Computed values

Within r2SCAN meta-GGA, NaAlSe2 in I4/mcm is found to have a cell volume per atom of 23.1 A^3/atom. In experiments on NaAlSe2 (C2/c), the volume is 24.88 Å³/atom (diffraction).
Within r2SCAN meta-GGA, As2GeNi9 in P4/mmm is found to have a cell volume per atom of 11.1 A^3/atom.
CInNi in Pm was studied in r2SCAN meta-GGA, where its cell volume per atom equals 14.8 A^3/atom.
Within DFT (PBEsol), ordered Sn0.625Si0.375 in P-4m2 is found to have a cell volume per atom of 28.5 A^3/atom.
Within r2SCAN meta-GGA, Al4Mo in Cm is found to have a cell volume per atom of 15.8 A^3/atom.
SrZn11 in I41/amd was studied in r2SCAN meta-GGA, where its cell volume per atom equals 15.9 A^3/atom. Experimentally, it has a volume of 16.61 Å³/atom (298 K, diffraction).
CsTh2(PO4)3 in C2/c was studied in r2SCAN meta-GGA, where its cell volume per atom equals 13.9 A^3/atom.
Within r²SCAN+rVV10, In2BiSe in I41/amd is found to have a cell volume per atom of 27.4 A^3/atom.
Within r²SCAN+U, F6K2NaPu in P21/c is found to have a cell volume per atom of 17.3 A^3/atom.
Ga6Rh4Sr in P-6m2 was studied in r2SCAN meta-GGA, where its cell volume per atom equals 16.6 A^3/atom.
Co3CrSe4 in P-43m was studied in r2SCAN meta-GGA, where its cell volume per atom equals 20.9 A^3/atom.
Within DFT (PBEsol), Li3SSe3Ta in Cm is found to have a cell volume per atom of 23.7 A^3/atom.
Within HSE06 hybrid DFT, Zr6AuBi2 in P-62m is found to have a cell volume per atom of 22.8 A^3/atom.
Within WC, Zr2CoNiPb2 in P-4m2 is found to have a cell volume per atom of 19.6 A^3/atom.
Within PET-OMAD-S+D3(BJ) (machine-learned potential), ordered ZnS0.5Te0.5 in P-4m2 (-1.6% [001] uniaxial strain) is found to have a cell volume per atom of 22.5 A^3/atom.
Within r2SCAN meta-GGA, BaBeFO4P in Cc is found to have a cell volume per atom of 12.4 A^3/atom. As measured, BaBeFO4P (P1) has a volume of 12.49 Å³/atom (diffraction).
Within r2SCAN meta-GGA, La3Mg2Ag in Cmmm is found to have a cell volume per atom of 30.1 A^3/atom.
In2LiPt in Fm-3m was studied in PET-OMAD-S (machine-learned potential), where its cell volume per atom equals 17.3 A^3/atom.
Within r²SCAN+U, Ba4Mo3O10 in I4/mmm is found to have a cell volume per atom of 14.6 A^3/atom.
Within r²SCAN+rVV10, FeNiRu3Te4Zr4 in P-43m is found to have a cell volume per atom of 18.7 A^3/atom.
Al4Pd2Y3 in C2/m was studied in r2SCAN meta-GGA, where its cell volume per atom equals 20.8 A^3/atom.
Within GFN1-xTB (tight binding), zinc-blende AlP in F-43m (-1% uniaxial strain along [110]) is found to have a cell volume per atom of 21.4 A^3/atom.
A random mixed crystal of (Ba0.375Sr0.625)2SiO4 in Pnma was studied in r2SCAN meta-GGA, where its cell volume per atom equals 14.8 A^3/atom.
Mg5CrAs4 in P-3m1 was studied in r²SCAN+rVV10, where its cell volume per atom equals 20.6 A^3/atom.